[r²SCAN+rVV10] CmH2I [R-3m]: V/N = 18.6 Å³ per atom
[r²SCAN] orthorhombic Y2CuSn6 [Cmmm]: V/N = 24.7 Å³ per atom
[MACE-MPA-0 (machine-learned potential)] LaGaTeSe [Pm], 2 + 2 superlattice: V/N = 27.7 Å³ per atom
[RPBE] hexagonal SrIn2As2 [P63/mmc]: V/N = 30.5 Å³ per atom
[GGA-PBEsol] tetragonal RbLi2SeCl [I4mm]: V/N = 23.6 Å³ per atom
[r²SCAN] tetragonal Ga4BP5 [I-4m2]: V/N = 18.4 Å³ per atom
[r²SCAN+U] cubic hafnium vanadate [Pa-3]: V/N = 17.5 Å³ per atom [measured: volume = 16.77 Å³/atom (diffraction)]
[LDA] beta-disodium disulfide: V/N = 20.3 Å³ per atom [measured: NaS (R-3m): volume = 26.23 Å³/atom (diffraction)]
[r²SCAN+rVV10] Ag2AlCl6 [C2/c]: V/N = 23.8 Å³ per atom
[GGA-PBEsol] hexagonal copper(II) sulphide [P63mc], (0001) in-plane biaxial strain of -1.2%: V/N = 16.6 Å³ per atom [measured: unstrained CuS (P63/mmc): volume = 17.04 Å³/atom (diffraction)]
[r²SCAN+rVV10] rhombohedral HgSnI2 [R3m]: V/N = 40.1 Å³ per atom
[r²SCAN] PtNi6Ge [P-6m2], no spin: V/N = 11.4 Å³ per atom